First-principles data

## (001)-oriented ordered Cs$_{0.4}$Li$_{0.6}$I surface [C2/m], outermost layer half a plane of Li, subsurface I, from the bulk band edges
r2SCAN+rVV10 results
surface electron affinity: 1.85 eV

## Ba$_{8}$In$_{6}$O$_{17}$ [C2/m]
HSE06 results
electronic permittivity: 3.92
refractive index: 1.98
birefringence: 0.116
reflectance below the gap: 0.108
electronic polarisability: 64.8 Å³ per formula unit

## C15 yttrium dialuminide
LDA results
energy of formation: -0.56 eV/atom
experimental value: formation enthalpy = -0.554 eV per atom (at 298 K, by high-temperature Calvet calorimetry)

## LaNi$_{2}$GaSi [P4/nmm]
r2SCAN results
plasma frequency: 4.42 eV
rms Fermi velocity: 4.01 ×10⁵ m/s
resistivity times mean free path: 10.7 ×10⁻¹⁶ Ω m²
lowest plasma frequency: 3.22 eV
highest plasma frequency: 4.91 eV
resistivity times mean free path along best axis: 8.59 ×10⁻¹⁶ Ω m²

## full-Heusler MnCo$_{2}$Si
HSE06 results
density of states within about 0.4 eV of the Fermi level: 0.271 states/eV per atom
spin polarisation near the Fermi level: 29.16 %
largest spin moment on one atom: 3.468 μB
experimental value: ordered moment = 3.6 μB (L21, for Mn)

## Al$_{3}$In$_{3}$P$_{4}$As$_{2}$ [P3m1]
PBEsol results
remark: doubtful
static permittivity: 12.9

## Ba8PdPtP2 [C2/m]
optB88-vdW results
density of states within about 0.4 eV of the Fermi level: 0.747 states/eV per atom

## ZrTaMoSi$_{6}$ [P2]
r2SCAN results
energy of formation: -0.45 eV/atom

## NaTlPbCl₆ [P3̄1c]
HSE06 results
calculated least direct gap: 3.15 eV
calculated band gap with spin-orbit coupling: 3.07 eV
calculated least direct gap with spin-orbit coupling: 3.14 eV

## Mg2Ru2Ga [P4/mbm]
r2SCAN results
reflectance (450 nm): 44 %
reflectance (550 nm): 57 %
reflectance (633 nm): 61 %
reflectance (650 nm): 62 %

## NiPdUO$_{6}$ [P4$_{2}$nm]
r2SCAN+U results
volume: 11.8 Å³/atom

## CoSbS2 [R-3m]
r2SCAN results
interband ε2 (3 eV): 13
interband ε2 (5 eV): 6.0

## Sr2Ag(PO4)2 [C2/m]
r2SCAN results
elastic constant (C11): 126 GPa
elastic constant (C12): 51.0 GPa
elastic constant (C13): 44.6 GPa
elastic constant (C22): 143 GPa
elastic constant (C23): 29.0 GPa
elastic constant (C33): 112 GPa

## Sc5Mg4Co2 [Pbam]
r2SCAN results
mean Bader basin volume (Sc): 15.6 Å³
mean Bader basin volume (Mg): 19.9 Å³
mean Bader basin volume (Co): 33.9 Å³

## Ba2Cu2US5 [C2/m], at 300 K
r2SCAN results
lattice thermal conductivity (a): 1.8 W/(m K)
lattice thermal conductivity (b): 2.9 W/(m K)
lattice thermal conductivity (c): 2.0 W/(m K)

## Rb$_{2}$CaZn$_{2}$S$_{4}$ [C2/m], point defect Al$_\text{Zn}$, 1-in-8 replacement
r2SCAN+rVV10 results
calculated widest gap near the Fermi level: 2.842 eV
calculated gap between filled and empty levels: 0.000 eV

## ZrNb₂ReS₈ [P3m1]
r2SCAN+D3(BJ) results
lattice constant a: 3.365 Å
lattice constant c: 24.13 Å
density: 5.050 g/cm³
mean distance to the nearest neighbour: 2.472 Å
shortest distance from Zr to its first shell of neighbours: 2.517 Å
longest distance from Zr to its first shell of neighbours: 2.537 Å

## Cu$_{3}$Ru$_{4}$O$_{12}$ [Im$\bar{3}$], 99Ru Mössbauer resonance
r2SCAN results
isomer shift against Ru metal (Ru): -0.21 mm/s
quadrupole coupling (Ru): -0.04 mm/s

## NbOBr$_{3}$ (niobium oxide tribromide) [P$\bar{4}$2$_{1}$m], negative charge carriers (e⁻)
r2SCAN+SOC results
remark: The electrons are so heavy that they may hop rather than move in bands, which the calculation assumes
Seebeck coefficient at 900 K (doping 1e+18 per cm³): -807 μV/K
Seebeck coefficient at 900 K (doping 1e+19 per cm³): -609 μV/K
Seebeck coefficient at 900 K (doping 1e+20 per cm³): -411 μV/K
Seebeck coefficient at 900 K (doping 1e+21 per cm³): -218 μV/K

## Ba$_{2}$Cu$_{2}$Al$_{3}$ [C2/m]
r2SCAN results
wavelength (dip in reflectance): 420 nm
reflectance (dip in reflectance): 50 %

## TaRu [Pmma]
r2SCAN results
nearest neighbours (Ta–Ru): 2.63 Å

## SrCaAg2P2 [P-3m1]
r2SCAN results
highest polar longitudinal frequency: 286 cm-1

## Rb$_{2}$Te(111) (Fm$\bar{3}$m)/Xe(100) (Fm$\bar{3}$m) interface
r2SCAN+rVV10 results
work of separation: 0.10 J/m²
shortest distance across: 3.88 Å
interface dipole: -0.10 eV

## KAsSe$_{2}$ [Cc]
r2SCAN+rVV10 results
elastic constant (C44): 5.9 GPa
elastic constant (C55): 8.8 GPa
elastic constant (C66): 11.0 GPa
elastic constant (C15): 2.2 GPa
elastic constant (C25): 1.7 GPa
elastic constant (C35): 3.7 GPa